DFT results

Calculations on LaCdPO (R-3m) with DFT (r2SCAN) yield a CBM effective mass of 0.69 m0.
With r2SCAN and r2SCAN+rVV10, we obtain for NbN2F5 (Imm2) (remark: signs depend on the cell's orientation) a Pockels tensor component r23 of 2.33 pm/V, a Pockels tensor component r13 of 1.55 pm/V, a Pockels tensor component r33 of 1.23 pm/V, a Pockels tensor component r42 of 0.58 pm/V and a Pockels tensor component r51 of 0.00 pm/V.
With DFT (r2SCAN), we obtain for Ag2PbZrF8 (Pmmm) a CBM effective mass of 1.60 m0.
With DFT (r2SCAN), we obtain for Cs2RbCaF5 (Immm) a calculated band gap Eg of 6.3 eV.
Calculations on AgIn2Sn (P4/mmm) with DFT (r2SCAN) yield an electric field gradient Vzz at Ag of 0.20 ×10²¹ V/m², a ηQ(Ag) of 0.00, an electric field gradient Vzz at In of 0.78 ×10²¹ V/m², a ηQ(In) of 0.00, a magnitude of the In quadrupole coupling constant of 14.5 MHz and an In NQR frequency ν_NQR (highest line) of 2.42 MHz.
With r2SCAN+SOC, we obtain for free holes in scandium(III) sulfide (C2/m) a peak τ-scaled power factor σS²/τ at 300 K of 8.1 ×10¹⁰ W/(m K² s), a peak τ-scaled power factor σS²/τ at 600 K of 26 ×10¹⁰ W/(m K² s) and a peak τ-scaled power factor σS²/τ at 900 K of 47 ×10¹⁰ W/(m K² s).
Calculations on HgNpS2 (P-3m1) with r2SCAN+rVV10 yield a calculated lowest direct bandgap of 0.56 eV.
Calculations on Ba3Mn3O7 (Cc) with hybrid DFT (HSE06) yield a net spin moment of 0.0 μB per atom.
With PBEsol+SOC, we obtain for ZrSi2-type hafnium digermanide an ωp of 3.4 eV, an RMS Fermi speed of 0.51 ×10⁶ m/s, a Fermi-level density of states g(EF) summed over spin of 0.30 per eV per atom, a λ of 0.35, a transport e-ph coupling strength (λtr) of 0.36 and a phonon energy at which the cumulative transport electron-phonon coupling reaches half its total of 16 meV.
With PBEsol+DMFT at 600 K with a fixed double counting, paramagnetic, we obtain for NbV2C2 (R-3m) an energy gap from paramagnetic DMFT of 0.0 eV, a DMFT mass enhancement of 1.21, a γ_DMFT per f.u. of 7.6 mJ/(mol K²), a maximum instantaneous local moment along a single axis (DMFT) of 1.77 μB and a largest PM-state long-lived site magnetic moment along one axis calculated with DMFT of 0.12 μB.
With r2SCAN+rVV10 with HSE06 band edges, we obtain for Au_{i} in Na2AuSb (Cmcm) (in the growth that favours it most) an E_f(q = +1, EF = E_VBM) of 0.39 eV, an E_f(q = 0, EF = E_VBM) of 1.05 eV and an E_f(q = -1, EF = E_VBM) of 2.41 eV.
With r2SCAN with HSE06 band edges, we obtain for Er_{Si} in zinc-blende Ge0.5Si0.5 (remark: 4f levels left out) an acceptor ionization energy (−1/0) of 0.55 eV and a charge-state transition level (−1/0) under the CBM of 0.55 eV.
Calculations on HfMoAs4 (Cm) with DFT (r2SCAN) yield a magnitude of the Mo quadrupole coupling constant of 4.00 MHz and a Mo NQR frequency ν_NQR (highest line) of 1.11 MHz.
Calculations on a tetragonal HgCdTe2(100) [zincblende (110)]/tetragonal CdZnTe2(100) [zincblende (110)] stack, coincidence cell 3 with r2SCAN+rVV10 with HSE06 band edges yield an Ev(HgCdTe2) - Ev(CdZnTe2) of 0.160 eV and an Ec(HgCdTe2) - Ec(CdZnTe2) of -0.937 eV.
Calculations on C8H9ClO2 (Pnma) with hybrid DFT (HSE06) yield a calculated band gap Eg of 4.6 eV.
With DFT (r2SCAN), we obtain for Sc2NbRu3 (Cmmm) a dNN(Nb–Ru) of 2.66 Å and a dNN(Sc–Ru) of 2.76 Å.
With DFT (LDA), we obtain for SrIrSn (P4/nmm) an atomic volume of 24 Å³ per atom.
With DFT (r2SCAN), we obtain for In8BiAs7 (F-43m) a formation energy per atom of -0.3 eV/atom.
Calculations on Mo3N2Cl11 (Pca21) with r2SCAN+U+rVV10 yield an atomic volume of 26 Å³ per atom. Experiment gives Mo3N2Cl11 (Pca21) a volume of 26.15 Å³/atom (diffraction).
Calculations on dicalcium silicate (Pbcm) with DFT (r2SCAN) yield a net spin moment of 0.0 μB per atom.
With r2SCAN+U, we obtain for MnFe6(PO4)8 (P1) a max. atomic moment of 3.99 μB, a saturation magnetization of 0.00 T and an energy advantage of parallel spin alignment over the best alternative arrangement of -32.6 meV per magnetic atom.
With optB88-vdW, we obtain for La4Cu3Ge (Pmm2) (remark: doubtful: it includes the strain energy of another functional's geometry) a formation energy per atom of -0.3 eV/atom.
Calculations on R-3m RbTmO2(10-14) on I-42d CuGaS2(110) with r2SCAN+rVV10 with HSE06 band edges (remark: 4f levels left out) yield an Ev(RbTmO2) - Ev(CuGaS2) of -0.945 eV and an Ec(RbTmO2) - Ec(CuGaS2) of 1.99 eV.
Calculations on TiVB3 (Cmcm) with DFT (r2SCAN) yield a CIELAB lightness L* of 78, an a* value of 1, a CIELAB yellow-blue coordinate b* of 3 and a CIELAB chroma of 3.